Simulation summary

crystal & symmetry & system & observed & functional & result \\
\hline
intermetallic LaPdZnAl$_{2}$ & Imm2 & - & - & r²SCAN & reflectivity at 450 nm 55 %; reflectivity at 550 nm 54 %; reflectivity at 633 nm 59 %; reflectivity at 650 nm 60 % \\
Ba$_{3}$SrTa$_{2}$O$_{9}$ (barium strontium tantalum oxide) & P$\bar{3}$m1 & (10$\bar{1}$0) biaxial strain, ε = +1.2% & unstrained Ba3SrTa2O9 (P63/mmc): volume = 16.34 Å³/atom (diffraction) & GGA-PBEsol & volume 15.6 Å3/atom \\
ZrSb2 & P4/nmm & - & - & HISS & calculated band gap 0.00 eV \\
Ag2Au6Zn & P42/mnm & - & - & r²SCAN & wavelength of the dip in R(λ) 440 nm; R$_{min}$ at the reflectivity dip 38 % \\